Calculated properties

Ca3Ag2Al (Cmmm) was studied in WC, where its theoretical bandgap equals 0.00 eV.
a hexagonal ZnO (10-10)/monoclinic NdNbO4 (110) heterostructure was studied in r2SCAN+rVV10 with HSE06 band edges (remark: 4f levels left out), where its band offset VBM(ZnO) − VBM(NdNbO4) equals 0.627 eV and its band offset CBM(ZnO) − CBM(NdNbO4) equals -2.04 eV.
UNBr (P4/nmm) was studied in vdW-DF2, where its atomic volume equals 23.3 Å³/atom. Experimentally, it has a volume of 20.61 Å³/atom (diffraction).
Within DFT (r2SCAN), Lu5GaS9 (P-1) is found to have a hole effective mass mh* at 9° from the b* axis of 0.48 mₑ, an effective hole mass 16° away from the [101] direction of 1.5 mₑ and an effective hole mass 3° away from the [10−1] direction of 2.2 mₑ.